Computed values

Task: estimate the r²SCAN+U result for CaTiF5 (#15) (at 300 K).
Answer: lattice thermal conductivity 2.3 W/(m K), isotopically pure lattice thermal conductivity 2.3 W/(m K), lattice thermal conductivity in 100 nm grains 2.1 W/(m K), lattice thermal diffusivity 0.98 mm²/s, isochoric heat capacity 2.35 MJ/(m³ K) and heat capacity weighted anharmonic linewidth percent of frequency 7.8

Task: estimate the r2SCAN result for Y2Cu2B2CN (#99).
Answer: unscreened plasma energy of free electrons 3.78 eV, least unscreened plasma energy over polarisations 2.74 eV, lowest plasmon 17.22 eV, plasmonic quality −ε1/ε2 at 633 nm 0.66, sunlight absorbed by an opaque piece 46 % and daylight through a 10 nm film 46 %

Task: estimate the r2SCAN result for LaAsS (#139).
Answer: volume 24 Å³ per atom

Task: estimate the r²SCAN+rVV10 result for LaBiCl6 (#12).
Answer: field gradient Vzz (La) -7.68 ×10²¹ V/m², field gradient's asymmetry (La) 0.69, quadrupole coupling size (La) 38.2 MHz, highest NQR line (La) 7.78 MHz, field gradient Vzz (Bi) 9.68 ×10²¹ V/m² and field gradient's asymmetry (Bi) 0.71

Task: estimate the r2SCAN result for Mg2Au2Ga3 (#12).
Answer: bulk modulus 83 GPa

Q: What does r²SCAN+rVV10 give for Ag3InAl2Se6 (#82)?
A: The distance to the next valence band is 0.01 eV.

Q: What does r2SCAN give for In8GaBi2 (#12)?
A: The colour CIELAB (L*) is 92, the colour CIELAB (a*) is 0.00, the colour CIELAB (b*) is 0.00 and the colour CIELAB (C*) is 0.00.

Task: estimate the r²SCAN+U result for the V_O[0] defect in double perovskite Ca2CrSbO6 (site 4e at 0.34 0.03 0.25, O-rich).
Answer: change of net moment 0.0 μB

Task: estimate the r2SCAN result for TiNb (#59).
Answer: energy of formation 0.1 eV per atom

Q: What does r2SCAN give for SrAg4Bi (F-43m)?
A: The mean Bader charge (Sr) is 1.39 e, the mean Bader charge (Ag) is -0.25 e and the mean Bader charge (Bi) is -0.38 e.

Q: What does r2SCAN give for In3AlSb4 (#121)?
A: The band edge's slope at 300 K (valence edge at a fixed lattice) is 0.14 meV/K, the band edge's zero point shift (valence edge at a fixed lattice) is 14 meV and the band edge's shift at 300 K (valence edge at a fixed lattice) is 47 meV.

Q: What does r²SCAN+rVV10 give for P4/nmm LaOF(100) on P2/c ZnWO4(110)?
A: The work of separation is 0.84 J/m², the shortest distance across is 1.90 Å and the interface dipole is -2.38 eV.

Task: estimate the r²SCAN with HSE06 band edges result for the S_Se defect in PtSnSe (#29) (in the growth that favours it most).
Answer: formation energy with Fermi level in mid gap 0.14 eV

Task: estimate the r²SCAN+rVV10 result for Rb2TlInCl6 (#14).
Answer: energy above hull 23 meV/atom, cohesive energy 3.24 eV/atom, density 3.77 g/cm³ and formation energy with spin-orbit coupling -1.769 eV/atom

Task: estimate the DD-RSH-CAM result for Ta on Zr's site in HfZrO4 (Cmmm).
Answer: transition level above valence band (+1/0) 5.00 eV, transition level below conduction band (+1/0) 1.45 eV, transition level above valence band (0/-1) 5.73 eV and transition level below conduction band (0/-1) 0.71 eV

Task: estimate the r²SCAN+rVV10 result for Ba2CaO2I2 (#139).
Answer: nearest neighbours (Ca–O) 2.28 Å, nearest neighbours (Ba–O) 2.84 Å and nearest neighbours (Ca–I) 3.24 Å

Q: What does HSE06 give for BaLaCoO4 (#8)?
A: The calculated gap of one spin is 3.00 eV.

Q: What does r2SCAN give for Ca2Mg6In3 (P-62m)?
A: The electrons per atom (filled shells, In 5s) is 1.7, the band centre from the Fermi level (filled shells, In 5s) is -5.46 eV, the electrons per atom (filled shells, In 5p) is 3.5 and the band centre from the Fermi level (filled shells, In 5p) is -1.71 eV.

Task: estimate the r²SCAN+rVV10 shifted to the HSE06 gap result for C18H15Cl6NO5 (#1).
Answer: refractive index at 589 nm (at 13° from b) 1.58, refractive index at 589 nm (at 49° from a) 1.87 and refractive index at 589 nm (at 28° from c) 1.96

Q: What does r2SCAN give for CrON (#12) (at 300 K)?
A: The lattice thermal conductivity is 36 W/(m K), the isotopically pure lattice thermal conductivity is 37 W/(m K), the lattice thermal conductivity in 100 nm grains is 21 W/(m K), the lattice thermal diffusivity is 11 mm²/s, the isochoric heat capacity is 3.24 MJ/(m³ K) and the heat capacity weighted anharmonic linewidth percent of frequency is 0.68.

Q: What does r2SCAN give for Nd2SiO4Se (#57)?
A: The electron mass (along a) is 0.89 m_e, the electron mass (along c) is 1.4 m_e and the electron mass (along b) is 2.6 m_e.

Q: What does r²SCAN+rVV10 with HSE06 band edges give for the Al_Ge defect in Ag2GeTe2S (#36) (in the growth that favours it most)?
A: The formation energy with Fermi level at valence band top (charge 0) is 0.97 eV and the formation energy with Fermi level at valence band top (charge -1) is 1.02 eV.

Task: estimate the PBEsol result for Al2PAs (#166) (on the lattice of Ga2PAs).
Answer: shear modulus (Hill average) 37.25 GPa, Young's modulus (Hill average) 97.25 GPa, elastic constant C11 139.7 GPa, elastic constant C12 55.87 GPa and elastic constant C13 47.29 GPa

Task: estimate the r2SCAN result for Ca3Zr3WN8 (R-3m).
Answer: bulk over shear modulus 1.37, longitudinal sound speed 7.65 km/s, transverse sound speed 4.65 km/s, mean sound speed 5.14 km/s, Debye temperature 641 K and minimum lattice thermal conductivity 1.7 W/(m K)

Task: estimate the r2SCAN result for Ti4NiZn (#123).
Answer: superconducting gap 0.088 meV, London penetration depth 71 nm, coherence length 510 nm, Sommerfeld coefficient with phonon enhancement 14 mJ/(K² mol of formula units), states of both spins at Fermi level 0.68 per eV per atom and plasma energy 3.3 eV

Task: estimate the r2SCAN result for CuBS2 (#122) (+1% uniaxial strain along [110]).
Answer: calculated band gap 1.9 eV
In the lab, CuBS2 (I-42d) shows an optical gap of 3.61 eV (at an unstated temperature, by diffuse reflectance, on a powder).

Task: estimate the r2SCAN result for KY(TeO3)2 (Pnma).
Answer: energy of formation -2.0 eV per atom

Q: What does PBEsol+DMFT give for PdNi4 (110) (#87) (8.0 Å film)?
A: The largest lasting moment of a d shell in the paramagnet is 0.876 μB and the largest instantaneous moment of a d shell is 1.042 μB.

Q: What does PBEsol give for Nb5Pd (#65) (+2% biaxial strain in the (010) plane, other dimensions held)?
A: The lowest optical phonon at the zone centre (negative if imaginary) is 97.35 cm⁻¹.

Task: estimate the r2SCAN result for WCoSi (#62).
Answer: states at Fermi level with spin-orbit coupling 0.48 per eV per atom and cohesive energy with spin-orbit coupling 5.92 eV/atom

Task: estimate the r2SCAN result for Mg7Ga3 (#12).
Answer: elastic constant (C46) -0.4 GPa

Q: What does r2SCAN give for TcO2 (#14) (at 600 K)?
A: The frequency below which heat is carried in 100 nm grains (50%) is 129 cm-1 and the frequency below which heat is carried in 100 nm grains (90%) is 277 cm-1.